Zr2InAl (I-4m2) by PBEsol => atomic volume 20.5 A^3/atom
TaReTe4 (Pmmn) by rev-vdW-DF2 => atomic volume 25.8 A^3/atom
La2Ni2SnSiP2 (P4mm) by WC => atomic volume 20.4 A^3/atom
Li2HfF6 (P-31m) by r2SCAN => atomic volume 10.8 A^3/atom [experimental value: volume 11.06 Å³/atom (293 K, diffraction)]
CaRhSi (P4/nmm) by PBEsol => atomic volume 19.1 A^3/atom
La2Ti2O7 (Cmc21) by r2SCAN => atomic volume 12.7 A^3/atom [experimental value: La2Ti2O7 (P21): volume 12.65 Å³/atom (diffraction)]
Ca2Ni2Si (Fdd2) by r2SCAN => atomic volume 18.6 A^3/atom
BaMg12Au6 (R-3m) by r2SCAN => atomic volume 22.4 A^3/atom
Mg5In4 (P6_3/mcm) by r2SCAN => atomic volume 23.1 A^3/atom
Sc2InTe5 (C2/m), spin polarisation off by r2SCAN+rVV10 => atomic volume 31.0 A^3/atom
Cs8Bi2S (Immm) by r2SCAN+rVV10 => atomic volume 48.3 A^3/atom
In2Ga3P4As (R3m) by PET-OMat-S (machine-learned potential) => atomic volume 23.6 A^3/atom